First-principles data

- SrPb3 (R-3m): r2SCAN density 7.91 g/cm³, energy above competing phases 143 meV/atom, states at Fermi level 0.31 per eV per atom
- NbCoPt2 (P4/mmm): r2SCAN mean Bader basin volume (Nb) 12.0 Å³, mean Bader basin volume (Co) 11.2 Å³, mean Bader basin volume (Pt) 17.7 Å³
- RhSiTe3 (R-3): r2SCAN+rVV10 electron mass (in the ab plane) 0.27 m_e, electron mass (along c) 0.57 m_e
- La2Au (C2/m): r2SCAN states at the Fermi level per eV per atom of its element (La 5d) 0.92, states at the Fermi level per eV per atom of its element (La 4f) 0.094, states at the Fermi level per eV per atom of its element (Au 5d) 0.053
- WNi3 (I4/mmm): LDA density of states within about 0.2 eV of the Fermi level 0.684 states/eV per atom, mean Fermi velocity 3.136 10⁵ m/s
- Nb2O5 glass, substitutional Ru impurity at the Nb site (Ru_Nb), mean of the individual site values: HSE06 (remark: this method missed its lab check; a learned potential made the glass) vertical level above valence band (charge +1 to 0) 3.17 eV, vertical level below conduction band (charge +1 to 0) 1.14 eV, vertical level above valence band (charge 0 to +1) 0.69 eV, vertical level below conduction band (charge 0 to +1) 3.62 eV, vertical level above valence band (charge 0 to -1) 3.63 eV, vertical level below conduction band (charge 0 to -1) 0.69 eV
- NaHgScCl6 (P-31c): r2SCAN+rVV10 field gradient's asymmetry (Cl) 0.46, quadrupole coupling size (Cl) 15.9 MHz, highest NQR line (Cl) 8.24 MHz
- H as an interstitial at the interface of SiO2 on Si(001), abrupt model, 1.69×10¹⁴ per cm²: HSE06 (remark: another sort of site lies lower; a nearly equal site gives another shift; an idealized interface; this method failed its lab check) segregation energy (from the interior of Si) -0.15 eV, potential step from the dopant (rise of SiO2's bands against Si's) -0.12 eV
- Sc6Co5Pt (Cmmm): r2SCAN volume 16 Å³/atom
- Sr2AgIn8 (P4/mmm): r2SCAN (remark: metallic, and in good metals electrons carry most of the heat) bulk over shear modulus 1.96, longitudinal sound speed 3.19 km/s, transverse sound speed 1.76 km/s, mean sound speed 1.96 km/s, Debye temperature 195 K, minimum lattice thermal conductivity 0.42 W/(m K)
- AuInTe (P3m1): r2SCAN+rVV10 width of hyperbolic range 0.00 eV, mean interband ε2 from 800 to 2500 nm 28
- BaSrSe2O6 (R-3): PBEsol (remark: doubtful) electron effective mass 1.77 m_e
- CuTeSCl (P21/c): r2SCAN+rVV10 calculated least direct gap with spin-orbit coupling 1.23 eV
- Cr2Zn2CoNi (Amm2): vdW-DF2 calculated band gap 0.0 eV
- Mg4Sn3GeAs8 (P1), -1% strain applied along the [001] axis: PBEsol calculated smallest direct gap 0.632 eV
- Y3RhGa3Ge2 (P-62m): r2SCAN formation energy -0.9 eV/atom
- SrLuFe2O5 (P4/mmm): PBEsol formation energy -2.2 eV/atom
- stannite-type Cu2HgSnTe4, under biaxial strain of +2.25% in the (001) plane, other dimensions fixed: HSE06 calculated band gap 0.3 eV
- Sc2SbTe (P4/mmm): LDA+SOC density of states within about 0.2 eV of the Fermi level 0.528 states/eV per atom, mean Fermi velocity 5.059 10⁵ m/s
- BaBS3 (P21/c): r2SCAN bulk modulus 26 GPa
- CoAsO4 (C2/m), +2.4% isotropic strain within the (100) plane: MACE-MPA-0+D3(BJ) (machine-learned potential) volume 11 Å³/atom
- MgTa2O6 (P42/mnm), +3% strain applied along the [110] axis: r2SCAN volume 12 Å³/atom [measured: unstrained MgTa2O6 (P42/mnm): volume = 11.38 Å³/atom (diffraction)]
- TaN(110)/monolayer WSe2: r2SCAN+rVV10 unrelaxed work of separation 1.218 J/m², spacing 2.61 Å, work function of the contact 4.380 eV, change of vacuum level on adding the sheet -0.363 eV
- Al2S3 (C2/c), on the lattice of Al2Se3: PBEsol (remark: doubtful: a control may not isolate what it is meant to, or may not be quite as described) calculated smallest direct gap 1.569 eV [measured: unstrained Al2S3 (α, P61): band gap = 4.1 eV (300 K)]